Formula, Space group, Case, Theory, Remark, Result, measured
Zn2Sc2O5, P63/mmc, "-2.25% biaxial strain in the (11-20) plane, other dimensions held", MACE-MPA-0 (machine-learned potential), -, "energy relative to the unstrained cell 12.28 meV/atom; mean in-plane stress, positive in tension -7.324 GPa", -
CaPt₅ intermetallic, "P6/mmm, No. 191", -, r2SCAN, -, net magnetic moment 0.0 μB/atom, -
antifluorite Na₂Se, "Fm3̄m, No. 225", pressurized to 2 GPa, PBE, -, mean electron effective mass 0.24 m_e, -
B₂O₃-I, -, -, r2SCAN, -, formation energy -2.5 eV/atom, "formation enthalpy = -1272.8 kJ/mol (α (hexagonal), single crystal)"
Al2TiO5, Cc, -, r2SCAN+rVV10, -, density 4.07 g/cm³; energy above competing phases 21 meV/atom; cohesive energy 6.68 eV/atom, "Al2TiO5 (α, orthorhombic): density = 3.68 g/cm³"
GeSi₃, "P4̄m2, No. 115", "substitutional cobalt impurity at the silicon site (Co_Si) (next to 4 Si), 1-in-24 replacement", PBEsol, -, substitution energy 1.6 eV, -
tetragonal S₂Si, "I4̄2d, No. 122", biaxially strained by -3% in the (001) plane, PBEsol, -, strain normal to the (001) plane 3.417 %, -
La₄PTe₃, "Pm3̄m, No. 221", -, PBEsol, -, density of states within about 0.4 eV of the Fermi level 0.547 states/eV per atom; shear modulus (Hill average) 31.64 GPa; Young's modulus (Hill average) 81.90 GPa; highest zone-centre vibration of the computed cell 177.9 cm⁻¹; Poisson's ratio (Hill average) 0.294; longitudinal speed of sound in a polycrystal 4.101 km/s, -
Lu, P63/mmc, +3% biaxial strain in the (0001) plane, MACE-MPA-0 (machine-learned potential), -, lowest optical phonon at the zone centre (negative if imaginary) 55.65 cm⁻¹, -
wurtzite OZn, -, pressurized to 2 GPa, HSE06@PBE, -, theoretical smallest direct gap 2.613 eV, OZn (P63mc) at ambient pressure: band gap = 3.3 eV (298 K)
CrO3, Ama2, -, r2SCAN, -, density 2.82 g/cm³; cohesive energy 4.64 eV/atom, "density = 2.8 g/cm³, cohesive energy = 1733.6 kJ/mol (standard enthalpy of atomisation at 298 K)"
MoSi2-type CuHf₂, -, -, LDA, -, formation energy -0.2 eV/atom, -
La4O4S3, Amm2, -, HSE06, -, theoretical least direct gap 3.34 eV, -
Cd3O2S, Cmcm, -, HSE06, -, volume 18 Å³/atom, -
tetragonal BaMoO₄, -, -, PBEsol, -, bulk modulus 63 GPa, "bulk modulus = 56 GPa (scheelite, high-pressure synchrotron powder X-ray diffraction)"
magnesium silicide Mg₂Si, "Fm3̄m, No. 225", uniaxially strained by -1.5% along [001], LAK, -, theoretical band gap 0.7 eV, "unstrained Mg2Si (antifluorite, Fm-3m): band gap = 0.77 eV (0 K, indirect)"
barium lutetium iron oxide BaLuFe₃O₇, "P312, No. 149", -, r2SCAN, -, density 5.75 g/cm³; energy above competing phases 8 meV/atom; cohesive energy 5.76 eV/atom, -
Zr2N2S, P-3m1, -, HSE06, -, theoretical smallest direct gap 2.676 eV, -
hafnium zirconium niobium nitride HfZr₂NbN₄, "P6̄m2, No. 187", -, PBE, -, density of states within about 0.2 eV of the Fermi level 0.359 states/eV per atom, -
MoGeSi, Fdd2, -, revPBE, doubtful: it includes the strain energy of another functional's geometry, formation energy -0.2 eV/atom, -
B₈Ca₆La₆O₂₇, "Cm, No. 8", -, DD-r2SCANH with spin-orbit coupling, -, theoretical band gap 7.6 eV, -
AsSeTh, "P4/nmm, No. 129", -, r2SCAN+rVV10, -, share of sunlight that a flat surface absorbs 53 %; plasmonic quality −ε1/ε2 at 633 nm 0.00; reflectance at 633 nm 28 %, -
Mn2GeRuO6, R3, -, r2SCAN+U, -, density 6.07 g/cm³; energy above competing phases 107 meV/atom; states at Fermi level 0.39 per eV per atom, -
KAs2BrCl6, Cmc21, -, r2SCAN+rVV10, -, theoretical band gap 3.1 eV, -
SrPt intermetallic, "P6₃/mmc, No. 194", -, HSE06 with spin-orbit coupling, -, band gap by HSE06 with spin-orbit coupling 0.00 eV; inversion energy by HSE06 (negative if inverted) -1.86 eV; topological band gap by HSE06 0.00 eV, -
Br₆GeRb₂, "Fm3̄m, No. 225", -, r2SCAN, -, electronic permittivity by r2SCAN 3.60, -
BrITl₂, "Fm3̄m, No. 225", -, HSE06, -, theoretical band gap 2.2 eV, -
francium platinum sulfide Fr₆PtS₂, "P3̄m1, No. 164", -, r2SCAN+rVV10, -, density 6.41 g/cm³; energy above competing phases 41 meV/atom, -
cesium iron phosphide CsFeP, "P4/nmm, No. 129", -, PBE, -, largest atomic moment 0.15 μB; magnetisation 0.02 T; size of the spin polarisation at Fermi level 12 %; lead of parallel spins over the best other order 0.0 meV per magnetic atom, -
cubic perovskite KNiF3, Pm-3m, -, PBE, -, theoretical least direct gap 1.54 eV, "band gap = 6.2 eV (cubic perovskite, approximate value)"
europium beryllium phosphide EuBeP, "P6̄m2, No. 187", -, r2SCAN, -, net magnetic moment 2.5 μB/atom, -
zinc telluride ZnTe, "F4̄3m, No. 216", pressurized to 0.5 GPa, GLLB-SC, -, theoretical smallest direct gap 2.153 eV, "ZnTe (cubic, F-43m) at ambient pressure: band gap = 2.26 eV (300 K)"